Crystal, Symmetry, Theory, Remark, E_f [eV/atom], lab value
C40 NbSi2, P6222, r²SCAN+rVV10, -, -0.56, "formation enthalpy -161.1 kJ/mol (powder, 298 K, direct synthesis calorimetry)"
orthorhombic CsIrO4, Pbcm, r2SCAN meta-GGA, -, -0.88, -
cubic Ho2Ti2O7, Fd-3m, r2SCAN meta-GGA, -, -3.67, -
cubic NbB3C3, Pm-3n, DFT (PBE), -, 0.69, -
monoclinic Ge2BiSbTe5, Cm, AM05, doubtful: it includes the strain energy of another functional's geometry, -0.07, -
TlSe-type TlInS2, -, r²SCANh, -, -0.70, -
monoclinic InAlO3, C2/m, DFT (PBE), -, -2.22, -
tetragonal TaNi2Pt, I4/mmm, r2SCAN meta-GGA, -, -0.48, -
monoclinic Bi4Sb3AsSe6Te6, Pm, PET-OMat-S+D3(BJ) (machine-learned potential), -, -0.25, -
Ti3SnC2, P-3m1, r2SCAN meta-GGA, -, -0.86, -
Co4HfZrSi4, Cmmm, r2SCAN meta-GGA, doubtful: it includes the strain energy of another functional's geometry, -0.74, -
tetragonal RbAuO, I4/mmm, HSE06 hybrid DFT, -, -0.80, -